clinopyroxene MgGeO$_3$ was studied in r2SCAN, where its mean linear thermal expansion (100 K) equals 2.6 ppm/K, its mean linear thermal expansion (200 K) equals 6.1 ppm/K, its mean linear thermal expansion (300 K) equals 8.0 ppm/K, its mean linear thermal expansion (400 K) equals 9.0 ppm/K, its mean linear thermal expansion (500 K) equals 9.5 ppm/K and its mean linear thermal expansion (700 K) equals 10.1 ppm/K. In experiments on MgGeO3 (R-3), the linear thermal expansion coefficient is 7.77 10⁻⁶/K (333 K, X-ray powder diffraction).
forsterite (Mg2SiO4) in Pnma was studied in r2SCAN, where its mean linear thermal expansion (100 K) equals 2.8 ppm/K, its mean linear thermal expansion (200 K) equals 7.1 ppm/K, its mean linear thermal expansion (300 K) equals 9.3 ppm/K, its mean linear thermal expansion (400 K) equals 10.4 ppm/K, its mean linear thermal expansion (500 K) equals 11.0 ppm/K and its mean linear thermal expansion (700 K) equals 11.6 ppm/K. Experiment gives Mg2SiO4 (Pnma) a linear thermal expansion coefficient of 10.9 10⁻⁶/K (300 to 1000 K).
InAl$_7$N$_8$ in No. 8 was studied in r2SCAN, where its mean linear thermal expansion (200 K) equals 1.8 ppm/K, its mean linear thermal expansion (300 K) equals 3.2 ppm/K, its mean linear thermal expansion (400 K) equals 4.2 ppm/K, its mean linear thermal expansion (500 K) equals 4.8 ppm/K, its mean linear thermal expansion (700 K) equals 5.4 ppm/K and its mean linear thermal expansion (1000 K) equals 5.7 ppm/K.
In$_6$WO$_{12}$ in No. 148 was studied in r2SCAN, where its mean linear thermal expansion (100 K) equals 3.1 ppm/K, its mean linear thermal expansion (200 K) equals 5.6 ppm/K, its mean linear thermal expansion (300 K) equals 6.9 ppm/K, its mean linear thermal expansion (400 K) equals 7.6 ppm/K, its mean linear thermal expansion (500 K) equals 8.0 ppm/K and its mean linear thermal expansion (700 K) equals 8.4 ppm/K.
wurtzite-derived MgGeN$_2$ was studied in r2SCAN, where its mean linear thermal expansion (100 K) equals 0.7 ppm/K, its mean linear thermal expansion (200 K) equals 2.9 ppm/K, its mean linear thermal expansion (300 K) equals 4.5 ppm/K, its mean linear thermal expansion (400 K) equals 5.5 ppm/K, its mean linear thermal expansion (500 K) equals 6.1 ppm/K and its mean linear thermal expansion (700 K) equals 6.6 ppm/K.